First-principles data

1. Hf2ZrSe4Te2 in P3m1: r2SCAN+rVV10 theoretical bandgap energy 0.00 eV
2. beta-GaSe in P63/mmc: evGW@r2SCAN theoretical bandgap energy 2.26 eV; vs observed: band gap 2.0 eV